Tm6TlIn (space group Fm-3m) was studied in r²SCAN, where its V/N equals 27.0 A^3/atom.
Experimentally, Pt (Fm-3m) has a volume of 15.08 Å³/atom (diffraction). Pt was studied in r²SCAN, where its V/N equals 15.3 A^3/atom.
Within r2SCAN+rVV10, MnP-type RuAs is found to have a V/N of 15.1 A^3/atom.
Experiment gives HfSiO4 (I41/amd) at ambient pressure a volume of 10.73 Å³/atom (diffraction). HfSiO4 (space group F-43m) (at 1.5 GPa) was studied in GGA-PBE, where its V/N equals 23.0 A^3/atom.
Within r²SCAN, the tantalum tungsten silicide TaWSi (space group P3m1, #156) is found to have a V/N of 16.6 A^3/atom.
NaCuSi (space group P63/mmc) was studied in GGA-PBEsol, where its V/N equals 19.5 A^3/atom.
Experimentally, Li2O2 (P63/mmc) has a volume of 8.37 Å³/atom (diffraction). Within r²SCAN, hexagonal Li2O2 (space group P6_3/mmc, #194) is found to have a V/N of 8.0 A^3/atom.
CaGeN2 (space group I-42d) was studied in r²SCAN, where its V/N equals 13.1 A^3/atom.
Within r²SCAN, ZnSnNCl (space group Pna2_1, #33) is found to have a V/N of 19.4 A^3/atom.
In experiments on Nb3Au (Pm-3n), the volume is 17.56 Å³/atom (diffraction). Nb3Au (space group Pm-3n) was studied in GGA-PBE, where its V/N equals 17.9 A^3/atom.
Rb4IF3 (space group Pm-3m, #221) was studied in LDA, where its V/N equals 30.2 A^3/atom.
RbHTe (space group R3m, #160) was studied in GGA-PBEsol, where its V/N equals 33.1 A^3/atom.
CsCl-type TaMo was studied in PET-OMat-S (machine-learned potential), where its V/N equals 16.8 A^3/atom.
As measured, unstrained ScAs (Fm-3m) has a volume of 20.39 Å³/atom (diffraction). Within MACE-MPA-0 (machine-learned potential), rock-salt ScAs (+2.4% biaxial strain in the (001) plane) is found to have a V/N of 21.5 A^3/atom.
Experimentally, RuSe2 (Pa-3) has a volume of 17.41 Å³/atom (diffraction). the ruthenium selenide RuSe2 (space group P4_2/mnm, #136) was studied in GGA-PBE, where its V/N equals 20.6 A^3/atom.
the titanium vanadium carbide TiV3C4 (space group I4/mmm, #139) was studied in r²SCAN, where its V/N equals 9.2 A^3/atom.
Within r²SCAN, IrZn (space group C2/m) is found to have a V/N of 13.9 A^3/atom.
In experiments on CeAsSe (Pnma), the volume is 24.82 Å³/atom (295 K, diffraction). Within r²SCAN, CeAsSe (space group P4/nmm) is found to have a V/N of 24.1 A^3/atom.
the magnesium bromide MgBr2 (space group Ibam, #72) was studied in r2SCAN+rVV10, where its V/N equals 31.6 A^3/atom.
In experiments on CsSbF6 (R-3), the volume is 18.62 Å³/atom (diffraction). Within PW91, CsSbF6 (space group R-3, #148) is found to have a V/N of 19.1 A^3/atom.
B2 CoAl (space group Pm-3m, #221) (at 10 GPa) was studied in GGA-PBEsol, where its V/N equals 10.7 A^3/atom.
Within r²SCAN, the Li-Pt-Zn-Al compound LiPtZnAl (space group F-43m, #216) is found to have a V/N of 13.8 A^3/atom.
In the lab, BaZr(BO3)2 (R3c) shows a volume of 13.07 Å³/atom (diffraction). Within HSE, BaZr(BO3)2 (space group R-3, #148) is found to have a V/N of 13.2 A^3/atom.
When MnTiO3 (R-3) is measured, the volume is 10.89 Å³/atom (diffraction). Within r²SCAN, LiNbO3-type MnTiO3 is found to have a V/N of 10.7 A^3/atom.
2H-MoSe2 was studied in r2SCAN+D4, where its V/N equals 21.0 A^3/atom.
CaZnSe2 (space group P3m1) was studied in GGA-PBE, where its V/N equals 29.5 A^3/atom.
the La-In compound LaIn3 (space group Pm-3m, #221) was studied in PET-OMAD-S (machine-learned potential), where its V/N equals 26.0 A^3/atom.
Experiment gives LiAlO2 (P41212) a volume of 10.52 Å³/atom (diffraction). Within PBE+D3, α-LiAlO2 (space group R-3m, #166) is found to have a V/N of 8.0 A^3/atom.
As measured, PNCl2 (Pnma) has a volume of 23.65 Å³/atom (diffraction). PNCl2 (space group Cmc2_1, #36) was studied in r2SCAN+D4, where its V/N equals 23.2 A^3/atom.
Within r²SCAN, Mg6CoGe2H7 (space group P-3m1, #164) is found to have a V/N of 12.3 A^3/atom.
RbBe2PS (space group Amm2, #38) was studied in r²SCAN, where its V/N equals 19.9 A^3/atom.
zinc-blende BeTe was studied in SCAN, where its V/N equals 22.4 A^3/atom.